Simulation summary

C28H34CoN4O12 (space group P-1) was studied in HSE06, where its theoretical direct gap Eg^dir equals 3.61 eV.

silicon monoselenide (SiSe) (space group C2/m) was studied in r2SCAN+rVV10, where its theoretical direct gap Eg^dir equals 1.00 eV.

Within GW (G0W0@r2SCAN), CaBe2P2 (space group P-3m1) is found to have a theoretical direct gap Eg^dir of 2.61 eV, a quasiparticle residue at the top of the valence band of 0.78 and a quasiparticle weight at the conduction band minimum of 0.79.

NpCl2F (space group Cm) was studied in HSE06, where its theoretical direct gap Eg^dir equals 3.58 eV.

Zn2FeNpO6 (space group P-1) was studied in r2SCAN+U, where its theoretical direct gap Eg^dir equals 1.05 eV and its theoretical electronic band gap Eg with SOC included equals 0.62 eV.

Cu2InAlS4 (space group I-42m) was studied in HSE06, where its theoretical direct gap Eg^dir equals 1.76 eV and its theoretical electronic band gap Eg with SOC included equals 1.73 eV.

Within r2SCAN, Eu2SF2 (space group P-3m1) is found to have a theoretical direct gap Eg^dir of 0.52 eV.

Within r2SCAN, Na3Mg2SbSe6 (space group C2/m) is found to have a theoretical direct gap Eg^dir of 0.79 eV and a theoretical electronic band gap Eg with SOC included of 0.66 eV.

MgScMoO4 (space group Imma) was studied in HSE06, where its theoretical direct gap Eg^dir equals 3.25 eV.

ordered In0.5Ga0.5N (space group R3m) was studied in HSE06, where its theoretical direct gap Eg^dir equals 1.28 eV, its theoretical electronic band gap Eg with SOC included equals 1.27 eV, its density ρ equals 6.59 g/cc and its energy relative to the most stable decomposition products equals 129 meV per atom. When In0.5Ga0.5N (alloy, wurtzite, P63mc) is measured, the band gap is 1.75 eV (film, 295 K, optical absorption).

C8H2Cu2N12O (space group C2/c) was studied in HSE06, where its theoretical direct gap Eg^dir equals 3.63 eV.

Mg3Si9B36C (space group R3m) was studied in r2SCAN, where its theoretical direct gap Eg^dir equals 1.22 eV.